Computed values

## Bi3O2S3 (space group I4/mmm)
r²SCAN+rVV10 results
energy separation ΔE to the next valence band: 0.16 eV

## YAgSnTe3 (space group P21/m, No. 11)
HSE results
high-frequency relative permittivity: 12.4
refraction index: 3.52
optical anisotropy Δn: 0.440
R (below Eg): 0.311
electronic contribution to the polarizability: 34.0 Å³ per formula unit

## La5Mg4Ag4 (space group I4/m, No. 87)
r²SCAN results
number of electrons in occupied 5d states per La atom: 2.4
centroid of the occupied La 5d PDOS (EF = 0): -1.27 eV
number of electrons in occupied 4f states per La atom: 0.1
centroid of the occupied La 4f PDOS (EF = 0): -1.18 eV
number of electrons in occupied 4d states per Ag atom: 9.8
centroid of the occupied Ag 4d PDOS (EF = 0): -5.18 eV

## BaAu2Si (space group Pm, No. 6)
r²SCAN results
unscreened free-electron (Drude) plasma energy: 2.95 eV
unscreened plasma energy (minimum over polarisation directions): 1.03 eV
lowest plasmon excitation energy: 9.22 eV
solar absorptance of an opaque sample: 54 %
luminous transmittance T_lum for a 10 nm thin film: 36 %
spectral width of the indefinite-permittivity range: 0.00 eV

## Ta7S12 (space group P-31m, No. 162)
r²SCAN+rVV10 results
exfoliation energy per unit area: 27.1 meV/Å^2
exfoliation energy per unit area without the van der Waals term: 5.9 meV/Å^2

## HAs3O6 (space group P21/c)
HSE results
formation energy: -1.18 eV atom⁻¹

## CsO3 (space group P21/c), (11-1) surface
r²SCAN results
γ_surf: 0.13 J m-2

## V2Ga (space group I4/mmm, No. 139)
r²SCAN results
N(E) within ~0.2 eV of EF: 0.847 states/eV per atom
avg. Fermi velocity vF: 2.894 10⁵ m/s
G_Hill: 92.12 GPa
VRH-averaged elastic modulus E: 234.4 GPa
C11: 255.7 GPa
C12: 158.6 GPa

## Y2GaAlN4 (space group C2/m, No. 12), uniaxial [010] strain of +0.5%
TASK results
remark: doubtful
CBM effective mass: 0.38 m_e

## Zr2Ta4In3C3 (space group C2/c)
r²SCAN results
plasma energy ħω_p: 3.03 eV
root-mean-square Fermi velocity: 4.52 ×10⁵ m/s
interconnect figure of merit ρλ: 26.0 ×10⁻¹⁶ Ω m²
smallest intraband plasma frequency: 2.17 eV
plasma frequency along the direction where it is highest: 3.44 eV
electrical resistivity times electron mean free path (ρ·λ) for transport along the best axis: 20.8 ×10⁻¹⁶ Ω m²

## Cu2ZnGeTe2Se2 (space group C2, No. 5)
r²SCAN+rVV10 results
density: 5.86 g/cm^3
ΔE vs. competing phases: 37 meV atom⁻¹
atomization energy per atom: 3.35 eV atom⁻¹

## Ba3ZnTa2O9 (space group P-3m1), (0001) surface, ending in half a plane of Zn over Ba, from the bulk band edges
HSE results
conduction band minimum below the vacuum level: 0.29 eV

## YSc4AlN6(100) (space group C2/m, No. 12), 9.5 Å thick layer
r²SCAN+D3(BJ) results
remark: doubtful: the cell's symmetry or starting geometry may have kept it from a lower structure
theoretical minimum direct band gap: 0.805 eV

## GeO2 (space group Pna21, No. 33)
r²SCAN results
remark: signs depend on the cell's orientation
electronic term of the EO tensor element r33: -1.16 pm/V
electronic term of the EO tensor element r23: 0.60 pm/V
electronic term of the EO tensor element r13: 0.48 pm/V
electronic term of the EO tensor element r51: 0.48 pm/V
electronic term of the EO tensor element r42: 0.60 pm/V

## Pt2Li (space group Fd-3m)
r²SCAN+SOC results
theoretical bandgap energy: 0.00 eV

## RbInVBr6 (space group P-31c)
r²SCAN+U+rVV10 shifted to the HSE06 gap results
static index of refraction (electronic only): 1.84
high-frequency relative permittivity: 3.38
n at 589 nm: 1.91
static electronic birefringence: 0.060
refractive-index anisotropy at 589 nm: 0.103
direct absorption onset at α = 1 μm⁻¹: 2.81 eV

## Bi3O2F5 (space group Pnma, No. 62)
r²SCAN + SOC results
spin splitting of the valence band: 0.00 meV
α (VB spin splitting): 0.00 eV Å
conduction-band spin splitting: 0.00 meV
CB spin-splitting coefficient α: 0.00 eV Å

## MgAg4Ga3 (space group C2/m)
r²SCAN results
density of electronic states at εF: 0.29 per eV per atom

## CsTl2Fe3O6 (space group P21, No. 4)
HSE results
theoretical minimum direct band gap: 3.32 eV

## Cr3B4/β-Ga2O3 (001) Schottky junction
r²SCAN with HSE06 band edges results
remark: this method failed its lab check
electron Schottky barrier: 1.17 eV
hole Schottky barrier: 3.01 eV

## Y5Sn3(101) (space group I4/mcm, No. 140), 13.5 Å thick layer
r²SCAN results
N(E) within ~0.2 eV of EF: 0.976 states/eV per atom

## LaCrPoO6 (space group P-31c, No. 163)
r²SCAN + SOC results
orbital moment μL of Cr with magnetisation parallel to [120]: -0.032 μB

## EuMoO4 (space group I41/a, No. 88)
r²SCAN results
maximum local magnetic moment: 6.57 μB
Js: 0.98 T
magnetic energy difference ΔE = E_other − EFM (lowest-energy other order): 13 meV per magnetic atom

## SrLu2O4 (space group Pnma, No. 62)
HSE results
theoretical minimum direct band gap: 5.30 eV

## HgGaAlTe4 (space group I-4)
r²SCAN+rVV10 results
number of electrons in occupied 5d states per Hg atom: 10
centre of gravity of the occupied Hg 5d states with respect to the top of the valence band: -6.76 eV
number of electrons in occupied 4s states per Ga atom: 1.2
centre of gravity of the occupied Ga 4s states with respect to the top of the valence band: -6.90 eV
number of electrons in occupied 4p states per Ga atom: 1.9
number of electrons in occupied 3p states per Al atom: 1.9

## Eu2CuO4 (space group I4/mmm)
r²SCAN results
bulk elastic modulus: 149 GPa

## Tl4VSe4 (space group I-42m, No. 121)
r²SCAN+rVV10 results
mean atoms-in-molecules (AIM) charge on Tl: 0.52 e
mean atoms-in-molecules (AIM) charge on V: 1.37 e
mean atoms-in-molecules (AIM) charge on Se: -0.86 e

## RbLiCu2(SO4)2(OH)·H2O (space group Cm, No. 8)
r²SCAN results
formation energy: -1.39 eV atom⁻¹

## B20 RuSi
HSE results
theoretical minimum direct band gap: 0.87 eV
lab value: band gap = 0.26 eV (electrical transport)

## Na2RuO3 (space group C2/c, No. 15)
r²SCAN results
first-neighbor distance r(Ru–O): 2.00 Å
first-neighbor distance r(Na–O): 2.25 Å

## LaMn2GeSi (space group I4mm), (100) surface, 6.0 Å film
GGA-PBEsol results
workfunction: 3.72 eV

## Mg4Sc3Si8O24 (space group P2, No. 3)
HSE results
largest unsigned sphere-projected magnetic moment among scandium sites: 0.33 μB